At the DFT-r2SCAN level, Fe6AlGe in No. 123 shows a magnetization of 1.77 T and a degree of spin polarisation at the Fermi energy of 26 %.
In the lab, Cs2Hg6S7 (P42nm) shows a volume of 27.62 Å³/atom (215 K, diffraction). At the DFT-HSE06 level, Cs2Hg6S7 in No. 102 shows a cell volume per atom of 28.3 Å^3/atom.
According to DFT-r2SCAN, Fe3Zn(010) surface in No. 65 has a surface energy σ of 2.07 J/m².
According to DFT-r2SCAN, W3Ni2N in No. 213 has a modulus of elasticity in shear of 170 GPa, a Young's modulus of 435 GPa, a transverse contraction ratio of 0.28, a crystal density of 15.6 g/cc, a B of 327 GPa and a universal elastic anisotropy index of 0.09.
At the r2SCAN+D3(BJ)-ATM level, Y8RuCu2 in No. 12 shows a DOS within ~0.4 eV of EF of 0.768 states/eV per atom.
According to r2SCAN shifted to the HSE06 gap, AgAlSeS in Cc has a n∞ of 2.35, an electronic part of the relative permittivity (εel) of 5.52, a real part of the complex refractive index at 589 nm of 2.47, a birefringence Δn at long wavelengths of 0.071, a Δn at 589 nm of 0.078 and a direct optical absorption onset E_onset at 1 μm⁻¹ of 2.87 eV.
According to MACE-MPA-0 (machine-learned potential), HgZnS2 in R3m has a lowest zone-center optical phonon frequency (negative if imaginary) of 23.39 cm⁻¹.
At the DFT-r2SCAN level, BaFe2As2(101) surface in No. 139 (terminated by half a plane of Ba, with Fe beneath) shows a sphere-integrated magnetisation of the outermost iron atoms of 2.81 μB.
According to DFT-r2SCAN, BaAlSi5O2N7 in P1 has a cell volume per atom of 12.2 Å^3/atom.
At the r2SCAN+rVV10 level, amorphous Zr72Si28 oxide (remark: a learned potential made the glass) shows a mass per unit volume of 4.578 g/cc, a Young's modulus of 124.448 GPa, an average cation coordination number of 5.780, a mean bond length ⟨d⟩ of 2.041 Å and a ΔE_form of -3.437 eV per atom.
According to DFT-PBEsol, the (11-20) surface of Hf2Ni3CuAl2 in P3m1 (6.1 Å film) has a workfunction of 4.56 eV.
At the PET-MAD-S 1.6 (machine-learned potential) level, Cs2SiCl5Br in No. 107 shows a cell volume per atom of 31.0 Å^3/atom.
At the r2SCAN with spin–orbit coupling level, BaAgAs in No. 194 (remark: The undoped crystal's own electrons and holes change the coefficient by 10 μV/K or more up to 10¹⁸ per cm³ at 600 K and up to 10¹⁹ at 900 K, and the second set's often at heavier doping and lower temperature too. Those values hang on the gap, and on giving electrons and holes the same relaxation time. r2SCAN usually makes a gap too narrow. HSE06 gives these bands a gap of 0.65 eV) shows a Seebeck coefficient along a at zero doping and T = 300 K of -80 μV K⁻¹, a Seebeck coefficient along a at zero doping and T = 600 K of 76 μV K⁻¹, a Seebeck coefficient along a at zero doping and T = 900 K of 82 μV K⁻¹, a thermoelectric power of the undoped crystal parallel to the c axis at room temperature of -174 μV K⁻¹, a thermoelectric power of the undoped crystal parallel to the c axis at 600 K of 9 μV K⁻¹ and a thermoelectric power of the undoped crystal parallel to the c axis at 900 K of 46 μV K⁻¹.
According to r2SCAN+U+rVV10, Cs2CuMnI6 in No. 139 has a 5p-projected electron count per Cs site in the occupied bands of 6.0, a mean energy of the filled cesium 5p states measured from the valence band edge of -7.63 eV, a 3d-projected electron count per Cu site in the occupied bands of 9.7, a mean energy of the filled copper 3d states measured from the valence band edge of -2.17 eV, a 3d-projected electron count per Mn site in the occupied bands of 5.3 and a mean energy of the filled manganese 3d states measured from the valence band edge of -4.27 eV.
At the r2SCAN+rVV10 level, C7H15BrN2O in P21 shows an electron DOS effective mass of 2.6 mₑ, an electron effective density of states (Nc) at room temperature of 1e+20 cm⁻³, an energy separation between the two lowest conduction bands of 0.00 eV, a hole effective mass of 13 mₑ, a density of states effective mass of holes of 13 mₑ and an effective density of states in the valence band at room temperature of 1.1e+21 cm⁻³.
According to DFT-r2SCAN, NaBaAlWO6 in No. 216 has a crystal density of 6.68 g/cc, an energy above the convex hull of competing phases of 83 meV per atom and an energy of cohesion of 5.93 eV per atom.
According to DFT-r2SCAN, Ni9Ge2As in No. 123 has a plasma frequency ωp of 2.42 eV, an RMS Fermi velocity of 2.65 ×10⁵ m/s, a resistivity–mean free path product (ρλ) of 23.5 ×10⁻¹⁶ Ω m², a lowest Drude plasma frequency of 2.09 eV, a max. plasma freq. of 2.57 eV and a product of resistivity and electron mean free path along the most favourable axis of 21.0 ×10⁻¹⁶ Ω m².
According to AM05, ordered Cd0.4Zn0.6S0.4Se0.6 in No. 160 (+2% biaxial strain in the (11-20) plane, other dimensions held) has a theoretical Eg^dir of 0.570 eV.
At the DFT-r2SCAN level, orthorhombic SrMoO3 (+6.75% shear strain between [100] and [001]) shows an average nearest-neighbor distance of 2.116 Å, a shortest O nearest-neighbour distance of 1.932 Å and a maximum first-shell O–neighbour separation r_max of 2.053 Å.
According to DFT-r2SCAN, ScCoGe2 in Pbam has an average QTAIM atomic volume of Sc of 10.8 Å³, an average QTAIM atomic volume of Co of 13.0 Å³ and an average QTAIM atomic volume of Ge of 18.6 Å³.
According to MACE-MPA-0 (machine-learned potential), MgGd3O in Pm-3m (remark: not the ground state; without LO-TO splitting) has an ω_max(Γ) of 309 cm⁻¹.
At the r2SCAN+rVV10 level, Li2PdBr4(20-1) surface in No. 12 shows a CO adsorption energy with the functional used in this calculation of -0.427 eV and a CO bond distance in the adsorbed state of 1.133 Å.
According to DFT-r2SCAN, Ru5AuGa6 in No. 71 has an average QTAIM atomic volume of Ru of 16.4 Å³, an average QTAIM atomic volume of Au of 18.3 Å³ and an average QTAIM atomic volume of Ga of 10.9 Å³.
According to DFT-HSE06, Co3Si in P63/mmc (+2.4% uniaxial strain along [0001], other dimensions held) has a DOS within ~0.2 eV of EF of 0.494 states/eV per atom, an E_strain of 9.079 meV per atom and a stress along the uniaxial loading direction (positive for tension) of 11.98 GPa.
At the r2SCAN+rVV10 with HSE06 band edges level, Se on Br's site in Mg2BrCl3 in R-3m (in the growth that favours it most) (remark: further charges may be stable) shows a formation energy with the Fermi level at midgap of 0.98 eV.
At the DFT-PBEsol level, Sc7BiO4S8 in No. 107 shows a cell volume per atom of 17.3 Å^3/atom.
According to DFT-r2SCAN, Zn substituting for Sn (7-fold site) in Ru3Sn7 in Im-3m (1 in 28) (remark: doubtful) has a substitution energy E_sub of 0.94 eV.
According to PET-OMAD-S+D3(BJ) (machine-learned potential), ordered In0.25Al0.5Ga0.25Sb in No. 82 has a cell volume per atom of 29.2 Å^3/atom.
At the r2SCAN+rVV10 level, C16H17NO6 in No. 2 shows a Bader partial charge averaged over C sites of 0.26 e, a Bader partial charge averaged over H sites of 0.07 e, a Bader partial charge averaged over O sites of -0.94 e and a Bader partial charge averaged over N sites of 0.38 e.
At the r2SCAN+rVV10 level, RbPa2Se5 in Immm shows a DOS at the Fermi level (SOC included) of 0.56 per eV per atom.
At the DFT-r2SCAN level, Au6AlSn in No. 12 shows a cell volume per atom of 18.6 Å^3/atom.
At the strained cells' levels (r2SCAN, without spin-orbit coupling) level, wurtzite-stannite Cu2CdGeS4 in Pmn21 shows a deformation potential E_def of the valence band of 1.7 eV.